DFT results

Task: estimate the PBE+U fit to orders, Monte Carlo result for Co1 Fe3 K1 O7 (P3, No. 143) (transition: Néel).
Answer: Néel temperature by the fit to orders 1233 K

Q: What does r²SCAN+U+rVV10 fit to orders, Monte Carlo give for Cl4 Ti1 V1 (P2/c, No. 13) (transition: Néel)?
A: The Néel temperature by the fit to orders is 241 K.

Task: estimate the r²SCAN fit to orders, Monte Carlo result for LiPdF3 (R3c) (transition: Néel).
Answer: Néel temperature by the fit to orders 221 K

Q: What does r²SCAN+U fit to orders, Monte Carlo give for Cr1 O6 Ta1 V2 (R3, No. 146) (transition: Néel)?
A: The Néel temperature by the fit to orders is 319 K.

Q: What does r²SCAN+U fit to orders, Monte Carlo give for F6 Mn2 Pd1 (P42/mnm, No. 136)?
A: The Néel temperature by the fit to orders is 146 K.

Task: estimate the r²SCAN+U fit to orders, Monte Carlo result for lithium iron dioxide (I-42d, No. 122) (transition: Néel).
Answer: Néel temperature by the fit to orders 693 K
As measured, LiFeO2 (I41/amd) has a Néel temperature of 295 K (from the magnetic susceptibility).

Task: estimate the r²SCAN+U fit to orders, Monte Carlo result for CsCo2F7 (P4/mmm).
Answer: Néel temperature by the fit to orders 390 K

Task: estimate the r²SCAN fit to orders, Monte Carlo result for rhombohedral lanthanum iron oxide (transition: Néel).
Answer: Néel temperature by the fit to orders 812 K
When LaFeO3 (Pnma) is measured, the Néel temperature is 738 K.

Task: estimate the r²SCAN+U fit to orders, Monte Carlo result for Cs1 Ni1 O2 (I-42d, No. 122).
Answer: Néel temperature by the fit to orders 768 K